First-principles data

We ran HSE06 + SOC on valence-band holes in enargite-type Cu3PS4 and found that its 900 K Seebeck coefficient when doped to 1e+18 carriers per cubic centimeter is 730 μV/K, its 900 K Seebeck coefficient when doped to 1e+19 carriers per cubic centimeter is 532 μV/K, its 900 K Seebeck coefficient when doped to 1e+20 carriers per cubic centimeter is 338 μV/K and its 900 K Seebeck coefficient when doped to 1e+21 carriers per cubic centimeter is 166 μV/K. When orthorhombic HfZrN2 (No. 51) is calculated with SevenNet-0 (machine-learned potential), the lowest zone-centre optic mode frequency (negative when imaginary) is 111.3 cm-1. We ran r²SCAN+U on monoclinic UInBr5 (No. 15) and found that its energy separation to the next valence band of the same spin is 0.15 eV. We ran r2SCAN on rhombohedral Al7Ag2Gd3 (No. 166) and found that its normalized volume derivative of the magnetic moment, (V/M)(dM/dV) is 0.08 and its K is 89.0 GPa. When monoclinic Mo2Nb4Ti3 (No. 12) is calculated with r2SCAN, the cell volume per atom is 17.0 Å3/atom. When tetragonal Ga2CuY2 (No. 127) is calculated with r2SCAN, the Y atomic magnetic moment μ(Y) is 0.04 Bohr magnetons. We ran r²SCAN+rVV10 shifted to the HSE06 gap on Ba2Cu2PaSe5 (C2/m) and found that its calculated energy difference ΔE (absorption onset minus band gap) is 0.34 eV, its direct absorption onset at α = 10 μm⁻¹ is 3.31 eV, its coefficient of direct absorption for 589 nm light is 1.4 per μm and its ideal solar conversion efficiency of a 0.5 micron thick PV cell without phonon-assisted absorption is 21.0 %. When Ne_i^{0} in rhombohedral In3TiZr3Se8 (No. 166) (supercell size: 30 atoms) is calculated with r2SCAN, the largest displacement of a host atom is 0.043 Å. When βII-MnLi2SiO4 is calculated with r2SCAN, the cell volume per atom is 10.4 Å3/atom. In experiments on MnLi2SiO4 (Pmn21), the volume is 10.52 Å³/atom (295 K, diffraction). When monoclinic OsCuPbO5 (No. 15) is calculated with r²SCAN+U, the mean Bader effective charge QB of Pb is 1.55 e, the mean Bader effective charge QB of Cu is 0.99 e, the mean Bader effective charge QB of Os is 2.63 e and the mean Bader effective charge QB of O is -1.03 e. When Sb_Si in orthorhombic MgSi2B12 (No. 62) (4c site (0.42, 0.25, 0.1), most favorable growth conditions for this defect) is calculated with r²SCAN with HSE06 band edges (remark: further charges may be stable), the defect formation energy with EF halfway between the VBM and CBM is 0.93 eV. When trigonal Al3PtPd (No. 156) is calculated with r2SCAN, the enthalpy of formation is -0.95 eV per atom. When orthorhombic NbCu3Te2Se2 (No. 35) is calculated with r²SCAN+rVV10, the K0 is 40 GPa. We ran r2SCAN on triclinic AlNa4K2O3 (No. 2) and found that its enthalpy of formation is -1.43 eV per atom. We ran r²SCAN+rVV10 on monoclinic Sn2AgSbTe4 (No. 10) and found that its enthalpy of formation is -0.17 eV per atom. When monoclinic InCu2Sc8 (No. 12) is calculated with r2SCAN, the elastic tensor component C44 is 45.4 GPa, the elastic tensor component C55 is 18.6 GPa, the elastic tensor component C66 is 49.6 GPa, the elastic tensor component C15 is -12.5 GPa, the elastic tensor component C25 is -3.8 GPa and the elastic tensor component C35 is 10.1 GPa. When cubic SrVO3 (Pm-3m) is calculated with r²SCAN+U, the average Bader volume of Sr is 14.9 Å3, the average Bader volume of V is 6.6 Å3 and the average Bader volume of O is 11.7 Å3. When triclinic Sr2Sc2B4O11 (No. 2) is calculated with r2SCAN, the Vzz(Sr) is -2.30 ×10²¹ V/m², the asymmetry parameter η of the Sr EFG tensor is 0.80, the magnitude of the Sr quadrupole coupling constant is 17.0 MHz, the highest ν_NQR(Sr) is 2.68 MHz, the Vzz(Sc) is -1.72 ×10²¹ V/m² and the asymmetry parameter η of the Sc EFG tensor is 0.76. We ran r2SCAN on monoclinic LiMoO6P (No. 14) (for T = 300 K) and found that its 50% quantile of the κL-weighted phonon frequency distribution for a 100 nm grain size is 68 cm-1 and its 90% quantile of the κL-weighted phonon frequency distribution for a 100 nm grain size is 260 cm-1. When trigonal ZnCdS2 (No. 156) is calculated with r2SCAN, the maximum TSM electromechanical coupling k² is 3.8 %, the maximum e31,f of a clamped film is 0.35 C m⁻² and the energy harvesting figure of merit in the optimum orientation is 1.6 GPa. We ran r2SCAN on tetragonal Pt5PdCo4 (No. 123) and found that its K0 is 230 GPa. When monoclinic SnCaKCl5 (No. 15) is calculated with r²SCAN+rVV10, the Vzz(K) is 1.41 ×10²¹ V/m², the asymmetry parameter η of the K EFG tensor is 0.36, the magnitude of the K quadrupole coupling constant is 2.05 MHz, the highest ν_NQR(K) is 1.05 MHz, the Vzz(Ca) is 1.61 ×10²¹ V/m² and the asymmetry parameter η of the Ca EFG tensor is 0.98. We ran r²SCAN+U on orthorhombic Ni5La9O19 (No. 42) and found that its elastic tensor component C44 is 47.7 GPa, its elastic tensor component C55 is 61.0 GPa and its elastic tensor component C66 is 88.4 GPa. When electrons in Ba2InSbSe5 (Cmc21) is calculated with HSE06 + SOC, the 300 K Seebeck coefficient when doped to 1e+18 carriers per cubic centimeter is -370 μV/K, the 300 K Seebeck coefficient when doped to 1e+19 carriers per cubic centimeter is -207 μV/K, the 300 K Seebeck coefficient when doped to 1e+20 carriers per cubic centimeter is -115 μV/K and the 300 K Seebeck coefficient when doped to 1e+21 carriers per cubic centimeter is -19 μV/K.